Crystal; Symmetry; System; Theory; Result; measured
CsBaPdO3; C2/m; -; HSE06; calculated least direct gap 0.96 eV; -
Ba2OS; Cmc2_1; -; HSE06; "calculated least direct gap 3.32 eV; calculated band gap with spin-orbit coupling 3.25 eV"; -
CaYPuO6; P-31c; -; r2SCAN; "calculated least direct gap 2.06 eV; calculated band gap with spin-orbit coupling 1.61 eV"; -
La2OTe2; Ibam; -; HSE06; "calculated least direct gap 1.25 eV; calculated band gap with spin-orbit coupling 0.58 eV; calculated least direct gap with spin-orbit coupling 1.10 eV"; -
RbAg2SbS4; P3_221; structure from r2SCAN with the rVV10 vdW correction; B3LYP; calculated least direct gap 2.11 eV; -
AuGeF6; P-1; -; HSE06; "calculated least direct gap 3.22 eV; calculated band gap with spin-orbit coupling 3.03 eV"; -
Cs2RbPtO2; Pnnm; -; HSE06; calculated least direct gap 1.68 eV; -
Rb3IO5; Cmcm; -; HSE06; "calculated least direct gap 3.91 eV; calculated band gap with spin-orbit coupling 3.91 eV; calculated least direct gap with spin-orbit coupling 3.91 eV"; -
MgTaIrZn; F-43m; -; HSE06; "calculated least direct gap 1.27 eV; calculated band gap with spin-orbit coupling 0.36 eV; calculated least direct gap with spin-orbit coupling 1.37 eV"; -
Ag2SO3; P2_1/c; -; HSE06; "calculated least direct gap 3.54 eV; calculated band gap with spin-orbit coupling 3.49 eV"; optical gap 3.31 eV (powder, UV-vis diffuse reflectance)
LaWBO6; P21; -; HSE06; "calculated least direct gap 5.89 eV; calculated band gap with spin-orbit coupling 5.52 eV; density 6.18 g/cm³; energy above competing phases 13 meV/atom"; -
h-YInO3; -; -; HSE06; "calculated least direct gap 3.87 eV; calculated band gap with spin-orbit coupling 3.57 eV"; band gap 3.8 eV (powder, diffuse reflectance edge)
Ca4LaO(BO3)3; Cm; -; r2SCAN; calculated least direct gap 4.95 eV; -
Ta2Se3S6; P-1; -; HSE06; "calculated least direct gap 1.39 eV; calculated band gap with spin-orbit coupling 1.22 eV; calculated least direct gap with spin-orbit coupling 1.38 eV"; -
ZrSeSI2; P-1; -; r2SCAN+rVV10; "calculated least direct gap 1.51 eV; calculated band gap with spin-orbit coupling 1.38 eV"; -
SrAs2Se4; P1; -; r2SCAN+rVV10; calculated least direct gap 1.26 eV; -